Crystal & Symmetry & Case & Functional & Result & expt. \\
\hline
pyrite PtP$_{2}$ & - & - & DFT (PBEsol) & G$_{H}$ 125.0 GPa; Hill-averaged Young's modulus 309.5 GPa; elastic stiffness constant C$_{11}$ 430.5 GPa; elastic stiffness constant C$_{12}$ 79.75 GPa; elastic stiffness constant C$_{44}$ 99.43 GPa & - \\
ordered InP$_{0.5}$As$_{0.5}$ & P3m1, #156 & - & PET-MAD-S 1.6 (machine-learned potential) & G$_{H}$ 27.71 GPa; Hill-averaged Young's modulus 72.11 GPa; elastic stiffness constant C$_{11}$ 99.73 GPa; elastic stiffness constant C$_{12}$ 45.60 GPa; elastic stiffness constant C$_{13}$ 33.59 GPa; elastic stiffness constant C$_{33}$ 119.8 GPa & - \\
H$_{2}$Mg$_{2}$SiO$_{5}$ & Imm2, #44 & - & MACE-MPA-0 (machine-learned potential) & G$_{H}$ 26.66 GPa; Hill-averaged Young's modulus 70.83 GPa; Voigt-Reuss-Hill Poisson ratio ν$_{VRH}$ 0.329; v$_{L}$ (polycrystal) 6.906 km/s; isotropic aggregate V$_{S}$ 3.490 km/s; Debye temperature derived from elastic moduli 508.2 K & - \\
Al$_{2}$PN & R3m, #160 & - & DFT (PBEsol) & G$_{H}$ 53.09 GPa; Hill-averaged Young's modulus 137.6 GPa; elastic stiffness constant C$_{11}$ 178.2 GPa; elastic stiffness constant C$_{12}$ 63.48 GPa; elastic stiffness constant C$_{13}$ 69.40 GPa; elastic stiffness constant C$_{33}$ 270.1 GPa & - \\
beta-cristobalite SiO$_{2}$ & I$\bar{4}$2d, #122 & +3% (001) biaxial strain & DFT (PBEsol) & G$_{H}$ 27.77 GPa; Hill-averaged Young's modulus 58.26 GPa; elastic stiffness constant C$_{11}$ 89.19 GPa; elastic stiffness constant C$_{12}$ -45.33 GPa; elastic stiffness constant C$_{13}$ 10.81 GPa & unstrained SiO2 (amorphous): shear modulus = 31.4 GPa (296 K); unstrained SiO2 (amorphous, vitreous silica): Young's modulus = 72 GPa \\
Pd2Si & Fm-3m & - & MACE-MPA-0 (machine-learned potential) & G$_{H}$ 44.41 GPa; Hill-averaged Young's modulus 120.3 GPa; Voigt-Reuss-Hill Poisson ratio ν$_{VRH}$ 0.354; v$_{L}$ (polycrystal) 4.810 km/s; isotropic aggregate V$_{S}$ 2.287 km/s; Debye temperature derived from elastic moduli 305.8 K & Pd2Si (P-62m): Debye temperature = 337 K (calorimetric, low-temperature specific heat) \\
CuAu-ordered Al$_{0.5}$In$_{0.5}$As & P$\bar{4}$m2, #115 & - & DFT (PBE) & G$_{H}$ 31.73 GPa; Hill-averaged Young's modulus 80.43 GPa; mixing energy relative to InAs and AlAs in the F$\bar{4}$3m structure 15.83 meV atom⁻¹; Voigt-Reuss-Hill Poisson ratio ν$_{VRH}$ 0.268; v$_{L}$ (polycrystal) 4.663 km/s; isotropic aggregate V$_{S}$ 2.627 km/s & - \\
HfZr2CN2 & P3m1 & - & PET-MAD-S 1.6 (machine-learned potential) & G$_{H}$ 147.0 GPa; Hill-averaged Young's modulus 357.3 GPa; elastic stiffness constant C$_{11}$ 397.8 GPa; elastic stiffness constant C$_{12}$ 103.4 GPa; elastic stiffness constant C$_{13}$ 128.2 GPa; elastic stiffness constant C$_{33}$ 366.0 GPa & - \\
rhombohedral Al$_{4}$C$_{3}$ & R$\bar{3}$m, #166 & pressurized to 16 GPa & DFT (PBEsol) & G$_{H}$ 127.0 GPa; Hill-averaged Young's modulus 320.6 GPa; elastic stiffness constant C$_{11}$ 413.5 GPa; elastic stiffness constant C$_{12}$ 181.9 GPa; elastic stiffness constant C$_{13}$ 90.56 GPa & - \\
ordered Ta$_{0.75}$Nb$_{0.25}$ & Fm$\bar{3}$m, #225 & - & PET-OMAD-S (machine-learned potential) & G$_{H}$ 22.97 GPa; Hill-averaged Young's modulus 65.93 GPa; largest normal-mode wavenumber at the simulation cell's Brillouin-zone center 183.1 cm-1; ΔH$_{mix}$ from the Im$\bar{3}$m end members Nb and Ta 3.871 meV atom⁻¹; Voigt-Reuss-Hill Poisson ratio ν$_{VRH}$ 0.435; v$_{L}$ (polycrystal) 3.650 km/s & - \\
LuBi2O4Br & P4/mmm & - & PET-OMAD-S (machine-learned potential) & G$_{H}$ 46.20 GPa; Hill-averaged Young's modulus 116.2 GPa; elastic stiffness constant C$_{11}$ 185.5 GPa; elastic stiffness constant C$_{12}$ 92.74 GPa; elastic stiffness constant C$_{13}$ 31.06 GPa; elastic stiffness constant C$_{33}$ 98.85 GPa & - \\
rutile IrO$_{2}$ & - & pressurized to 12 GPa & PET-OMAD-S (machine-learned potential) & G$_{H}$ 86.56 GPa; Hill-averaged Young's modulus 239.3 GPa; elastic stiffness constant C$_{11}$ 360.0 GPa; elastic stiffness constant C$_{12}$ 342.5 GPa; elastic stiffness constant C$_{13}$ 246.4 GPa; elastic stiffness constant C$_{33}$ 710.2 GPa & - \\
rock-salt RbH & - & - & PET-OMAD-S (machine-learned potential) & G$_{H}$ 9.05 GPa; Hill-averaged Young's modulus 22.69 GPa; elastic stiffness constant C$_{11}$ 30.86 GPa; elastic stiffness constant C$_{12}$ 7.51 GPa; elastic stiffness constant C$_{44}$ 7.63 GPa; largest normal-mode wavenumber at the simulation cell's Brillouin-zone center 697.1 cm-1 & - \\
cubic Li$_{2}$S & - & - & DFT (PBE) & G$_{H}$ 32.90 GPa; Hill-averaged Young's modulus 77.82 GPa; elastic stiffness constant C$_{11}$ 84.14 GPa; elastic stiffness constant C$_{12}$ 19.23 GPa; elastic stiffness constant C$_{44}$ 33.20 GPa & - \\
NbSi4C5 & R3m & - & PET-OMat-S (machine-learned potential) & G$_{H}$ 97.70 GPa; Hill-averaged Young's modulus 251.6 GPa; elastic stiffness constant C$_{11}$ 399.1 GPa; elastic stiffness constant C$_{12}$ 103.0 GPa; elastic stiffness constant C$_{13}$ 78.74 GPa; elastic stiffness constant C$_{33}$ 457.4 GPa & - \\
ordered HgSe$_{0.5}$Te$_{0.5}$ & R3m, #160 & - & rev-vdW-DF2 & G$_{H}$ 10.60 GPa; Hill-averaged Young's modulus 29.16 GPa; elastic stiffness constant C$_{11}$ 57.52 GPa; elastic stiffness constant C$_{12}$ 31.70 GPa; elastic stiffness constant C$_{13}$ 27.86 GPa; elastic stiffness constant C$_{33}$ 63.00 GPa & - \\
zinc-blende CdS & F-43m & +1.5% biaxial strain in the (110) plane & DFT (PBEsol) & G$_{H}$ 18.10 GPa; Hill-averaged Young's modulus 49.14 GPa; E$_{strain}$ 2.905 meV atom⁻¹; avg. in-plane stress (+ = tension) 1.336 GPa; Voigt-Reuss-Hill Poisson ratio ν$_{VRH}$ 0.357 & unstrained CdS (P63mc): Young's modulus = 42 GPa, Poisson's ratio = 0.38; unstrained CdS (hexagonal, P63mc): shear modulus = 15 GPa (293 K, polycrystal average from single-crystal data) \\
wurtzite CdSe & P6$_{3}$mc, #186 & - & DFT (PBEsol) & G$_{H}$ 14.84 GPa; Hill-averaged Young's modulus 40.66 GPa; elastic stiffness constant C$_{11}$ 72.74 GPa; elastic stiffness constant C$_{12}$ 44.43 GPa; elastic stiffness constant C$_{13}$ 37.71 GPa & shear modulus = 15.3 GPa, Young's modulus = 42 GPa, C11 = 74.1 GPa, C12 = 46.1 GPa, C13 = 38.9 GPa \\
Ba2AlNbO6 & Fm-3m & - & r2SCAN+rVV10 & G$_{H}$ 108.9 GPa; Hill-averaged Young's modulus 271.9 GPa; Voigt-Reuss-Hill Poisson ratio ν$_{VRH}$ 0.248; v$_{L}$ (polycrystal) 7.087 km/s; isotropic aggregate V$_{S}$ 4.100 km/s & - \\
AgScO$_{2}$ & P6$_{3}$/mmc, #194 & - & DFT (PBEsol) & G$_{H}$ 40.07 GPa; Hill-averaged Young's modulus 109.5 GPa; elastic stiffness constant C$_{11}$ 210.7 GPa; elastic stiffness constant C$_{12}$ 69.27 GPa; elastic stiffness constant C$_{13}$ 91.00 GPa & - \\
rock-salt ScP & - & - & PET-OMAD-S (machine-learned potential) & G$_{H}$ 58.77 GPa; Hill-averaged Young's modulus 147.6 GPa; elastic stiffness constant C$_{11}$ 240.7 GPa; elastic stiffness constant C$_{12}$ 30.81 GPa; elastic stiffness constant C$_{44}$ 39.03 GPa; largest normal-mode wavenumber at the simulation cell's Brillouin-zone center 330.4 cm-1 & - \\
InAlPAs & P3m1 & +0.75% biaxial strain in the (0001) plane & DFT (PBEsol) & G$_{H}$ 34.13 GPa; Hill-averaged Young's modulus 87.36 GPa; elastic stiffness constant C$_{11}$ 115.0 GPa; elastic stiffness constant C$_{12}$ 46.24 GPa; elastic stiffness constant C$_{13}$ 34.12 GPa & - \\
YRbS$_{2}$ & R$\bar{3}$m, #166 & +0.8% (0001) biaxial strain & DFT (PBEsol) & G$_{H}$ 28.28 GPa; Hill-averaged Young's modulus 70.04 GPa; elastic stiffness constant C$_{11}$ 87.47 GPa; elastic stiffness constant C$_{12}$ 23.35 GPa; elastic stiffness constant C$_{13}$ 25.13 GPa & - \\
antiperovskite Sc$_{3}$BPb & - & - & DFT (PBEsol) & G$_{H}$ 70.43 GPa; Hill-averaged Young's modulus 165.5 GPa; elastic stiffness constant C$_{11}$ 199.1 GPa; elastic stiffness constant C$_{12}$ 27.73 GPa; elastic stiffness constant C$_{44}$ 61.76 GPa; Voigt-Reuss-Hill Poisson ratio ν$_{VRH}$ 0.175 & - \\